titanium vanadium oxide (TiVO4) in Cmc2_1 by r2SCAN+rVV10 (remark: the magnetic order is undecided) -> highest magnetic moment on any atom 0.79 Bohr magnetons
actinium manganese palladium oxide (Ac2MnPdO6) in C2/m by r2SCAN+U (remark: the magnetic order is undecided) -> μ0M 0.00 T
lithium platinum oxide (LiPt2O3) in C2/m, NSP calculation by r2SCAN -> density 9.34 g cm⁻³, cohesive energy of the solid 4.41 eV atom⁻¹
cesium copper iodide (Cs5CuI4) in P4/m by r2SCAN+rVV10 (remark: without LO-TO splitting) -> ω_max(Γ) 77 cm⁻¹
ordered Ga0.25Al0.75As in Amm2, +1.5% uniaxial strain parallel to [100] by HSE06@PBE -> calculated lowest direct band-gap energy E_dir 1.763 eV; vs experiment: unstrained Ga0.25Al0.75As (alloy, F-43m): smallest direct gap 2.42 eV (300 K, Schottky barrier photoresponse)
Ti-W compound Ti7W in Im-3m by r2SCAN -> atomic volume 17.1 Å³ per atom
lithium hydroselenide (LiHSe) in R-3 by PBE -> density 2.07 g cm⁻³, energy relative to the most stable decomposition products 12 meV/atom, cohesive energy of the solid 2.80 eV atom⁻¹
lithium strontium vanadate (LiSrVO4) in C2/m by r2SCAN -> net spin moment 0.00 Bohr magnetons per atom
BaKAsO4 in Pnma by r2SCAN -> formation enthalpy -2.30 eV atom⁻¹
ordered Ta0.5Nb0.5C in P4/mmm by PET-MAD-S 1.6 (machine-learned potential) -> softest optical mode frequency at q = 0 (negative if unstable) 28.78 cm⁻¹
B1 lutetium monoselenide by r2SCAN+rVV10 -> net spin moment 0.00 Bohr magnetons per atom
Tl3InCl6 in P-1 by HSEsol -> atomic volume 29.0 Å³ per atom
CdAuKPo2 in I-4m2 by r2SCAN+rVV10 -> atomic volume 31.5 Å³ per atom
TiBaSi3O9 in P6_3 by r2SCAN+rVV10 -> formation enthalpy -3.20 eV atom⁻¹
magnesium cadmium mercury sulfide (MgCd2Hg3S6) in P3m1 by rSCAN -> calculated VBM–CBM gap 0.59 eV
cesium beryllium phosphide (Cs4BeP2) in R-3m by r2SCAN+rVV10 -> density 3.61 g cm⁻³, energy relative to the most stable decomposition products -65 meV/atom, cohesive energy of the solid 2.54 eV atom⁻¹
Na4TiO9P2 in Aem2 by HSE06 -> calculated lowest direct bandgap 4.66 eV
L11 CuPt in R-3m by r2SCAN -> density 15.77 g cm⁻³, energy relative to the most stable decomposition products -24 meV/atom, cohesive energy of the solid 4.97 eV atom⁻¹, N(EF) 0.38 per eV per atom; vs experiment: CuPt (rhombohedral mineral, R-3m): density 15.63 g/cm³ (calculated from X-ray cell)
CsLa2I5 in P4/mbm by HSE06+D3 -> net spin moment 0.00 Bohr magnetons per atom
CsAg2F5 in Cmmm by r2SCAN -> formation enthalpy -1.78 eV atom⁻¹
lithium chromium arsenide (LiCrAs) in P4/nmm by r2SCAN -> formation enthalpy -0.45 eV atom⁻¹
Ba2LaAl2NbO9 in P-3m1 by r2SCAN -> net spin moment 0.00 Bohr magnetons per atom
L12 Pt3Ag by optB88-vdW -> atomic volume 16.2 Å³ per atom; vs experiment: volume 14.83 Å³/atom (diffraction)
Cd2NiOsO6 in P21/c by r2SCAN -> atomic volume 11.1 Å³ per atom
AlGa2BN4 in P-42m by PET-OMat-S+D3(BJ) (machine-learned potential) -> softest optical mode frequency at q = 0 (negative if unstable) 192.3 cm⁻¹
platinum rhodium oxide (PtRh2O4) in C2/m by r2SCAN -> highest magnetic moment on any atom 0.32 Bohr magnetons, μ0M 0.00 T, abs(P(EF)) 0.0 %, energy of the lowest non-ferromagnetic order relative to the ferromagnetic state -15 meV per magnetic atom
manganese platinum antimonide (MnPtSb) in P4_2/mmc by r2SCAN -> density of electronic states g(E) within roughly 0.2 eV on either side of the Fermi level 0.390 states/eV per atom, electron spin polarization in an energy window around EF -11.80 %, highest spin moment of any atom 4.260 Bohr magnetons; vs experiment: MnPtSb (F-43m): ordered moment 4.02 μB (for Mn, XMCD sum rules)
magnesium silver antimonide (MgAgSb) in Cmcm, compare: mixture by LDA -> calculated Kohn–Sham gap in the local-density approximation (LDA) 0.00 eV; vs experiment: MgAgSb (I-4c2): band gap 0.16 eV (estimate from experiment)
lithium barium tungsten oxide (Li2BaW2O8) in P-3 by HSE06 -> calculated lowest direct bandgap 6.76 eV
3C-carborundum in F-43m, external pressure of 20 GPa by GFN1-xTB (tight binding) -> mh* (harmonic average over directions) 0.735 m₀; vs experiment: SiC (3C, F-43m) at ambient pressure: hole mass 0.45 m_e
Pb2WO5 in C2/c by r2SCAN, averaged at 300 K -> mean hole effective mass mh* 1.47 m₀
rock-salt lutetium monosulfide, (001) biaxial strain, ε = +1.5% by r2SCAN -> density of electronic states g(E) within roughly 0.2 eV on either side of the Fermi level 0.413 states/eV per atom, avg. Fermi velocity vF 9.351 10⁵ m/s, E_strained − E_unstrained 7.651 meV/atom, avg. in-plane stress (+ = tension) 3.982 GPa